DFT results

When KNiAs in C2/m is calculated with r2SCAN+rVV10, the magnitude of e²qQ/h at the Ni site is 15.0 MHz, the highest zero-field quadrupole resonance frequency of the Ni nuclei is 7.67 MHz, the zz component of the As electric-field-gradient tensor in its principal axis system is 10.6 ×10²¹ V/m², the arsenic electric field gradient (EFG) asymmetry parameter is 0.90, the magnitude of e²qQ/h at the As site is 79.9 MHz and the highest zero-field quadrupole resonance frequency of the As nuclei is 45.0 MHz. We ran r2SCAN+rVV10 shifted to the HSE06 gap on orthorhombic As2Cs2Sn in Ibam and found that its refractive index along the a axis at 589 nm is 2.92, its RI at 589 nm (along b) is 2.98 and its refractive index at 589 nm for light polarized along c is 3.31. We ran rigid-ion Morse (force field) on Mg4Zn3O7 in R-3m and found that its atomic volume is 9.3 Å^3/atom. We ran DFT (r2SCAN) on ScGe in I41/amd and found that its magnitude of e²qQ/h at the Ge site is 44.7 MHz and its highest zero-field quadrupole resonance frequency of the Ge nuclei is 7.45 MHz. We ran DFT (r2SCAN) on orthorhombic HfRu3Sc2Si3 in Amm2 and found that its ωp is 3.27 eV, its rms Fermi velocity ⟨v_F²⟩^(1/2) is 5.03 ×10⁵ m/s, its resistivity–mean free path product (ρλ) is 23.9 ×10⁻¹⁶ Ω m², its ωp,min is 1.49 eV, its largest principal plasma frequency is 5.23 eV and its resistivity × MFP along the best axis is 9.71 ×10⁻¹⁶ Ω m². We ran DFT (r2SCAN) on Pd3AuSb in C2/c and found that its mean Bader basin volume V_Bader of Pd is 16.0 Å³, its mean Bader basin volume V_Bader of Au is 18.0 Å³ and its mean Bader basin volume V_Bader of Sb is 17.7 Å³. When trigonal Al2Ba3O8Zr in P-3m1 is calculated with DFT (r2SCAN), the electron effective mass in the ab plane is 1.6 m0 and the electron effective mass along [001] is 8.4 m0. We ran AM05 on ceria (CeO2) in Fm-3m and found that its shear modulus of a randomly oriented polycrystal is 78.3 GPa, its orientation-averaged Young's modulus is 206 GPa, its isotropic Poisson ratio ν is 0.316, its c11 is 352 GPa, its c12 is 104 GPa and its c13 is 104 GPa. Experiment gives CeO2 (Fm-3m) a shear modulus of 82.7 GPa (cubic fluorite, ceramic, ultrasonic shear sound speed and XRD density), a Young's modulus of 249 GPa (fluorite, polycrystal, 298 K), a Poisson's ratio of 0.3 (fluorite), a C11 of 403 GPa (fluorite, single crystal, 298 K) and a C12 of 105 GPa (Brillouin scattering).